Calculated properties

cubic GaP was studied in HSE, where its calculated energy band gap equals 2.25 eV. Experimentally, it has a band gap of 2.3 eV (p-type).
KBaBr3 in R-3 was studied in GW (G0W0 from r2SCAN), where its calculated energy band gap equals 7.34 eV.
F6GeNa2Sn in Pm, #6 was studied in HSE, where its calculated energy band gap equals 4.74 eV.
PdS2 in Pbca, #61 was studied in HSE, where its calculated energy band gap equals 1.78 eV. Measurements on it find a band gap of 0.7 eV.
Br in I4_1/amd, #141 was studied in r2SCAN+D3, where its calculated energy band gap equals 0.00 eV.
BeLu2O4 in Fddd, #70 was studied in HSE, where its calculated energy band gap equals 5.07 eV.
Within r²SCAN, SrNiCuAs2 in I-4m2 is found to have a calculated energy band gap of 0.00 eV.
Si3Sn in P3m1, #156 (-2.4% biaxial strain in (0001), no Poisson relaxation) was studied in GGA-PBEsol, where its calculated energy band gap equals 0.00 eV.
TiP-type AsZr (ε_biax = +2% in the (0001) plane) was studied in WC, where its calculated energy band gap equals 0.00 eV. In the lab, unstrained AsZr (P63/mmc) shows a band gap of 0 eV (metallic, no gap).
Within GW (G0W0 from PBE), GeSi in I2_12_12_1, #24 is found to have a calculated energy band gap of 0.89 eV. When Si0.5Ge0.5 (alloy, amorphous) is measured, the optical gap is 1.43 eV (film, hydrogenated a-Si,Ge:H, about 50 at.% Ge, magnetron sputtered, Tauc plot).
AlBN2 in P3m1 was studied in HSE, where its calculated energy band gap equals 5.47 eV.
Within r2SCAN+rVV10, LiOsB in P4/nmm is found to have a calculated energy band gap of 0.00 eV.